DFT results

Formula, experiment, Functional, Equilibrium volume at 300 K [Å³/atom], Density ρ at T = 300 K [g/cm³], Static bulk modulus [GPa]
γ-dicalcium silicate, "volume = 14.02 Å³/atom (diffraction), density = 2.97 g/cm³ (γ (olivine structure), 293 K); Ca2SiO4 (P21/c): bulk modulus = 103 GPa (powder)", DFT-r2SCAN, 13.87, 2.95, 97